Calculated properties

| formula | space group | case | experiment | method | mean atomic volume [Å3/atom] |
|---|---|---|---|---|---|
| VTaH4 | #141 | - | - | r²SCAN | 7.1 |
| vacancy-ordered double perovskite caesium hafnium iodide | - | - | volume 43.46 Å³/atom (diffraction) | revTPSS | 46.1 |
| Sn2ZnNa6 | #12 | - | volume 28.26 Å³/atom (293 K, diffraction) | r²SCAN | 28.0 |
| IrRhNi | #44 | - | - | r²SCAN | 12.9 |
| ZrTiN2 | #187 | - | - | PET-MAD-S 1.6 (machine-learned potential) | 10.8 |
| LiSiC2 | #164 | - | - | r²SCAN | 15.2 |
| TlAuN2O4 | #2 | - | - | r²SCAN | 16.9 |
| Zr2O5C2N2 | #2 | - | - | r2SCAN+rVV10 | 16.0 |
| zincblende zinc sulphide | - | pressurized to 2.5 GPa | ZnS (F-43m) at ambient pressure: volume 20.51 Å³/atom (diffraction) | rSCAN | 18.9 |
| RbCsF | #164 | - | - | vdW-DF3-opt2 | 42.1 |
| NaLaCdO3 | Imm2 | - | - | r²SCAN | 14.6 |
| LuLaS3 | #62 | - | - | GGA-PBE | 23.4 |
| RuO2 | P42/mnm | - | volume 10.46 Å³/atom (diffraction) | r²SCAN | 10.4 |
| Mn2Ti4Sr3O15 | #12 | - | - | PBE+U | 12.4 |
| PbFCl-type calcium bromide fluoride | #129 | - | - | GGA-PBE | 23.0 |
| perovskite cesium calcium fluoride | - | - | - | GGA-PBEsol | 18.2 |